Crystal; Space group; System; experiment; Functional; Remark; Highest zone-center phonon [cm⁻¹]
C15 TiCo2; Fd-3m; +3.6% shear strain between [001] and [110]; -; hybrid DFT (HSE06); without LO-TO splitting; 391
tetragonal Au₄PtSc₅; P4/mmm; -; -; PET-OMat-S (machine-learned potential); without LO-TO splitting; 243
Ta5Mo; Cmmm; -; -; EAM (force field); without LO-TO splitting; 194
orthorhombic CuSrO₂; Cmcm; -; highest zone-centre phonon = 580 cm⁻¹ (single crystal, polarized far-infrared reflectivity fit); r²SCAN+U; without LO-TO splitting; 573
tetragonal CuPt₂Co; P4/mmm; -; -; hybrid DFT (HSE06); without LO-TO splitting; 232
Ta3Mn2Fe; P4/mmm; on the lattice of V3Mn2Fe; -; MACE-MPA-0 (machine-learned potential); without LO-TO splitting; 361
triclinic HgCu₂BrCl₂I; P1; +0.8% biaxial strain in the (001) plane; -; GFN1-xTB (tight binding); without LO-TO splitting; 242
trigonal Ta₁₀Si₆C; P3̄1m; -; -; PET-OMat-S (machine-learned potential); without LO-TO splitting; 568
tetragonal Al₃Co₈C; P422; on the lattice of W8Al3C; -; DFT (r2SCAN); without LO-TO splitting; 554
Ba2Cu2TeSeF2; P4mm; -; -; DFT (r2SCAN); "has imaginary modes; without LO-TO splitting"; 262
triclinic C₆H₁₆Cu₂N₂O₁₂; P1̄; at 1 GPa; -; r²SCAN+D3(BJ); without LO-TO splitting; 3535
orthorhombic In₂RhY; Cmcm; -; -; hybrid DFT (HSE06); without LO-TO splitting; 178
tetragonal CuBa₂O₂F₂; I4/mmm; +3.6% shear strain between [110] and [001]; -; hybrid DFT (HSE06); without LO-TO splitting; 519
hexagonal Al₃Ga₂PdMg₃; P6̄2m; -; -; DFT (PBEsol); without LO-TO splitting; 302
orthorhombic Al₂CoGd; Cmmm; -; -; MACE-MPA-0 (machine-learned potential); without LO-TO splitting; 412
monoclinic Sn₂CdPbSe₄; P2/m; +1.5% uniaxial strain along [100]; -; DFT (PBEsol); without LO-TO splitting; 151